Computed values

r2SCAN meta-GGA run on Nd2SiO4Se (Pbcm) finished: bulk modulus = 111 GPa
r2SCAN meta-GGA run on Hf3NiCu2Al3 (P-62m) finished: electrons per atom (filled shells, Hf 5d) = 3.1, band centre from the Fermi level (filled shells, Hf 5d) = -2.20 eV, electrons per atom (filled shells, Ni 3d) = 8.8, band centre from the Fermi level (filled shells, Ni 3d) = -2.48 eV, electrons per atom (filled shells, Cu 3d) = 9.6, band centre from the Fermi level (filled shells, Cu 3d) = -3.72 eV
r2SCAN meta-GGA run on Rb3TaH8 (C2/c) finished: field gradient Vzz (Ta) = -38.4 ×10²¹ V/m², field gradient's asymmetry (Ta) = 0.04, quadrupole coupling size (Ta) = 2943 MHz, highest NQR line (Ta) = 631 MHz
r²SCAN+D3(BJ) run on NbPtS3Te (Pm) finished: volume = 20 Å³ per atom
r2SCAN meta-GGA run on Zr4C2As (Cmcm) finished: elastic constant (C44) = 96.6 GPa, elastic constant (C55) = 118 GPa, elastic constant (C66) = 143 GPa
r²SCAN+rVV10 run on dithallium tritelluride (C2/c), (100) surface plane, terminated by a half layer of Te, with Tl beneath finished: outer atoms move out from slab middle (Te) = -0.28 Å
HSE06 hybrid DFT run on ordered In0.5Ga1.5O3 (P-1) finished: theoretical band gap = 3.8 eV [measured: In0.5Ga1.5O3 (alloy, monoclinic beta-Ga2O3 type (dominant), C2/m): band gap 4.55 eV (film)]
r²SCAN+rVV10 with HSE06 band edges run on rhombohedral Sb(0001) deposited on trigonal La2O3(0001) (remark: this method failed a lab check: a barrier's change between two metals on one substrate) finished: electron barrier = 3.24 eV, hole barrier = 2.04 eV